{"compound": "In2SnSb2Te2", "space_group": "R-3m", "system": "no spin", "method": "r²SCAN", "V/N [Å^3/atom]": 31.1}
{"compound": "L12 Pt3Hf", "space_group": "Pm-3m, No. 221", "system": "-0.75% biaxial strain in the (001) plane", "method": "r2SCAN+D3(BJ)-ATM+SOC", "V/N [Å^3/atom]": 15.8, "experiment": "unstrained Pt3Hf (P63/mmc): volume 15.83 Å³/atom (diffraction)"}
{"compound": "KAg7Mg16Al8Te32", "space_group": "I-42m", "method": "HSEsol", "V/N [Å^3/atom]": 31.9}
{"compound": "HfSiO4", "space_group": "I41/amd", "system": "+1.5% uniaxial strain along [001]", "method": "SevenNet-l3i5 (machine-learned potential)", "V/N [Å^3/atom]": 11.0, "experiment": "unstrained HfSiO4 (I41/amd): volume 10.73 Å³/atom (diffraction)"}
{"compound": "Zn4Cd2S2TeSe3", "space_group": "Cm, No. 8", "system": "-1% uniaxial strain along [001]", "method": "PET-OMAD-S+D3(BJ) (machine-learned potential)", "V/N [Å^3/atom]": 23.2}
{"compound": "Rb3K2CuP2 (rubidium potassium copper phosphide)", "space_group": "R-3m, No. 166", "method": "r2SCAN+D4+SOC", "V/N [Å^3/atom]": 30.5}
{"compound": "BaMgSn2Se6 (barium magnesium tin selenide)", "space_group": "C2/c, No. 15", "method": "r²SCAN", "V/N [Å^3/atom]": 30.0}
{"compound": "intermetallic HfAu2Al", "space_group": "Fm-3m, No. 225", "method": "LDA", "V/N [Å^3/atom]": 17.1}
{"compound": "manganese bismuth telluride (Bi2MnTe4)", "space_group": "C2/m, No. 12", "method": "r2SCAN+rVV10", "V/N [Å^3/atom]": 32.2, "experiment": "Bi2MnTe4 (R-3m): volume 31.69 Å³/atom (diffraction)"}
{"compound": "intermetallic Fe4PtPdNi2", "space_group": "Cmmm, No. 65", "system": "at 2.5 GPa", "method": "r2SCAN+rVV10", "V/N [Å^3/atom]": 12.3}
{"compound": "full-Heusler InZrNi2", "method": "r²SCAN", "V/N [Å^3/atom]": 15.4}
{"compound": "Li3Y2AcS6 (lithium yttrium actinium sulfide)", "space_group": "C2/m, No. 12", "method": "r²SCAN", "V/N [Å^3/atom]": 22.2}
{"compound": "SbS", "space_group": "P-3m1, No. 164", "system": "-1% biaxial strain in the (0001) plane", "method": "PBEsol+D3", "remark": "doubtful: it relaxed to a cell whose proportions differ from the given one's by over 8%", "V/N [Å^3/atom]": 23.7}
{"compound": "W2Si3As3S4", "space_group": "P-3, No. 147", "method": "r2SCAN+D4", "V/N [Å^3/atom]": 21.0}
{"compound": "UAu2Si2 (uranium gold silicide)", "space_group": "P4/nmm, No. 129", "method": "r²SCAN", "V/N [Å^3/atom]": 19.0}
{"compound": "intermetallic TiCdMg2", "space_group": "P4/mmm, No. 123", "method": "LDA", "V/N [Å^3/atom]": 18.4}
{"compound": "Pu3PN3", "space_group": "R-3, No. 148", "method": "r²SCAN", "V/N [Å^3/atom]": 18.3}
{"compound": "PtPd5As", "space_group": "P4/mmm", "system": "+1.5% biaxial strain in the (001) plane", "method": "r²SCAN", "V/N [Å^3/atom]": 15.9}
{"compound": "Al2TeSe4", "space_group": "I4/m", "system": "at 0.5 GPa", "method": "LDA", "V/N [Å^3/atom]": 23.7}
{"compound": "Li2CuNbS4", "space_group": "Pmn21", "method": "r²SCAN", "V/N [Å^3/atom]": 20.6}
{"compound": "intermetallic CoIrAgAl3", "space_group": "I4/mmm, No. 139", "method": "PET-OMat-S (machine-learned potential)", "V/N [Å^3/atom]": 14.1}
{"compound": "monoclinic indium tantalate", "method": "r²SCAN", "V/N [Å^3/atom]": 12.1, "experiment": "volume 11.98 Å³/atom (diffraction)"}
{"compound": "KAlS2 (potassium aluminum sulfide)", "space_group": "C2, No. 5", "method": "PBEsol", "V/N [Å^3/atom]": 29.7}
{"compound": "MgNi3N (magnesium nickel nitride)", "space_group": "Pm-3m, No. 221", "method": "r²SCAN", "V/N [Å^3/atom]": 10.8}